{"compound": "C₁₇H₁₄N₄S", "space_group": "P2₁, no. 4", "method": "r2SCAN+rVV10 shifted to the HSE06 gap", "n_∞": 1.95, "electronic contribution to the dielectric constant": 3.82, "refractive index n (λ = 589 nm)": 2.09, "birefringence in the long-wavelength limit": 0.246, "birefringence value (Δn) at λ = 589 nm": 0.364, "V_d": 7.1}
{"compound": "Br₃CaIn", "space_group": "Cmcm, no. 63", "method": "r2SCAN+rVV10 shifted to the HSE06 gap", "n_∞": 2.03, "electronic contribution to the dielectric constant": 4.12, "refractive index n (λ = 589 nm)": 2.11, "birefringence in the long-wavelength limit": 0.015, "birefringence value (Δn) at λ = 589 nm": 0.018, "V_d": 18}
{"compound": "C₂₆H₄₈N₂O₄", "space_group": "P1̄, no. 2", "method": "r2SCAN+rVV10 shifted to the HSE06 gap", "n_∞": 1.60, "electronic contribution to the dielectric constant": 2.55, "refractive index n (λ = 589 nm)": 1.61, "birefringence in the long-wavelength limit": 0.114, "birefringence value (Δn) at λ = 589 nm": 0.124, "V_d": 54}
{"compound": "Cl₆CrLiRb₂", "space_group": "P3̄m1, no. 164", "method": "r2SCAN+U+rVV10 shifted to the HSE06 gap", "n_∞": 1.76, "electronic contribution to the dielectric constant": 3.09, "refractive index n (λ = 589 nm)": 1.79, "birefringence in the long-wavelength limit": 0.006, "birefringence value (Δn) at λ = 589 nm": 0.006, "V_d": 30}
{"compound": "InO₆RuSr₂", "space_group": "Fm3̄m, no. 225", "method": "r2SCAN shifted to the HSE06 gap", "n_∞": 2.23, "electronic contribution to the dielectric constant": 4.96, "refractive index n (λ = 589 nm)": 2.36, "optical absorption edge at 1 μm⁻¹ (direct transitions only) [eV]": 3.04, "calculated blueshift of the absorption onset from the bandgap [eV]": 0.54, "optical absorption edge at 10 μm⁻¹ (direct transitions only) [eV]": 3.13}
{"compound": "Cl₄GaNa", "space_group": "P2₁2₁2₁, no. 19", "method": "r2SCAN+rVV10 shifted to the HSE06 gap", "n_∞": 1.69, "electronic contribution to the dielectric constant": 2.86, "refractive index n (λ = 589 nm)": 1.71, "birefringence in the long-wavelength limit": 0.013, "birefringence value (Δn) at λ = 589 nm": 0.014, "V_d": 44}
{"compound": "TlSr2YBr8", "space_group": "P2/m", "method": "r2SCAN+rVV10 shifted to the HSE06 gap", "n_∞": 1.83, "electronic contribution to the dielectric constant": 3.34, "refractive index n (λ = 589 nm)": 1.87, "birefringence in the long-wavelength limit": 0.046, "birefringence value (Δn) at λ = 589 nm": 0.054, "V_d": 26}
{"compound": "O₆Ra₂SrTe", "space_group": "Fm3̄m, no. 225", "method": "r2SCAN shifted to the HSE06 gap", "n_∞": 1.89, "electronic contribution to the dielectric constant": 3.56, "refractive index n (λ = 589 nm)": 1.91, "V_d": 49, "optical absorption edge at 1 μm⁻¹ (direct transitions only) [eV]": 5.61, "calculated blueshift of the absorption onset from the bandgap [eV]": 0.64}
{"compound": "BrClHPu", "space_group": "R3m, no. 160", "method": "r2SCAN+rVV10 shifted to the HSE06 gap", "n_∞": 1.97, "electronic contribution to the dielectric constant": 3.87, "refractive index n (λ = 589 nm)": 2.01, "birefringence in the long-wavelength limit": 0.109, "birefringence value (Δn) at λ = 589 nm": 0.137, "V_d": 25}
{"compound": "O₇Ti₂Y₂", "space_group": "P2₁, no. 4", "experiment": "O7Ti2Y2 (Fd-3m): refractive index 2.34 (quoted bulk value)", "method": "r2SCAN shifted to the HSE06 gap", "n_∞": 2.14, "electronic contribution to the dielectric constant": 4.57, "refractive index n (λ = 589 nm)": 2.19, "birefringence in the long-wavelength limit": 0.061, "birefringence value (Δn) at λ = 589 nm": 0.066, "V_d": 29}
{"compound": "NpO₆Pb₂Tl₂", "space_group": "C2/m, no. 12", "method": "r2SCAN shifted to the HSE06 gap", "n_∞": 2.29, "electronic contribution to the dielectric constant": 5.24, "refractive index n (λ = 589 nm)": 2.41, "birefringence in the long-wavelength limit": 0.126, "birefringence value (Δn) at λ = 589 nm": 0.148, "V_d": 14}
{"compound": "Cr₂CuO₆", "space_group": "P1̄, no. 2", "method": "r2SCAN+U shifted to the HSE06 gap", "n_∞": 2.52, "electronic contribution to the dielectric constant": 6.33, "refractive index n (λ = 589 nm)": 2.94, "birefringence in the long-wavelength limit": 0.429, "birefringence value (Δn) at λ = 589 nm": 0.828, "optical absorption edge at 1 μm⁻¹ (direct transitions only) [eV]": 2.30}